- monoclinic Al(OH)₂I·2H₂O in No. 15: r²SCAN+rVV10 calculated energy band gap 4.9 eV
- wurtzite gallium(III) phosphide, +3% [11̄00]/[0001] shear strain: GLLB-SC calculated energy band gap 2.2 eV; vs measured: GaP (P63mc): band gap 2.19 eV (nanostructure, film, 10 K, photoluminescence excitation)
- Ag2MgSiS4 in Pmn21, on the lattice of Ag2CdSiS4: hybrid DFT (HSE06) calculated energy band gap 2.8 eV
- orthorhombic Ba₄P₂O in No. 64, ε_biax = +1% in the (001) plane: hybrid DFT (HSE06) calculated energy band gap 1.6 eV
- monoclinic Na₂PbNpS₄ in No. 10: hybrid DFT (HSE06) calculated energy band gap 1.7 eV
- trigonal Bi₂In₂Te₅ in No. 164: hybrid DFT (HSE06) calculated energy band gap 0.0 eV
- rhombohedral Si₆H₁₂N₃OP in No. 160: rVV10 calculated energy band gap 2.4 eV
- rhombohedral Cd₂Pb₃S₃Se₂ in No. 166, lattice parameters set to Mg₂Pb₃S₃Se₂ values: DFT (r2SCAN) calculated energy band gap 1.0 eV